First-principles data

CsNaCeO3 (P21/m); r²SCAN shifted to the HSE06 gap; n (λ = 589 nm, E at 32° to c) 1.77; refractive index at 589 nm for light polarized at 51° to a 1.89; n (E ∥ b, λ = 589 nm) 1.91
AgBiSnS₃ (P2₁/m); r²SCAN shifted to the HSE06 gap + SOC; refractive index at 589 nm for light polarized at 39° to a 3.62; n (E ∥ b, λ = 589 nm) 4.51; n (λ = 589 nm, E at 30° to c) 4.49
LiSi2As3 (Cc); r²SCAN shifted to the HSE06 gap; n (E ∥ b, λ = 589 nm) 3.62; refractive index at 589 nm for light polarized at 8° to a 3.69; n(589 nm) nearly ⊥ ab 3.82
HfS (I4₁md); r²SCAN shifted to the HSE06 gap; ordinary-ray index of refraction at a wavelength of 589 nm 3.36; c-axis refractive index at 589 nm 3.75
Ac₂NTeF (I4̄m2); r²SCAN shifted to the HSE06 gap + SOC; ordinary-ray index of refraction at a wavelength of 589 nm 2.77; c-axis refractive index at 589 nm 2.65
Na₄Dy₃ScTe₈ (R3̄m); r²SCAN+rVV10 shifted to the HSE06 gap; ordinary-ray index of refraction at a wavelength of 589 nm 3.22; c-axis refractive index at 589 nm 2.80
Fe(BF₄)₃ (P6₃/m); r²SCAN+U+rVV10 shifted to the HSE06 gap; ordinary-ray index of refraction at a wavelength of 589 nm 1.46; c-axis refractive index at 589 nm 1.49
TiCl3 (P31); r²SCAN+U+rVV10 shifted to the HSE06 gap; ordinary-ray index of refraction at a wavelength of 589 nm 2.01; c-axis refractive index at 589 nm 1.95; vs measured: TiCl3 (P63/mcm): refractive index = 1.85 (at 700 nm, optical interference during film growth)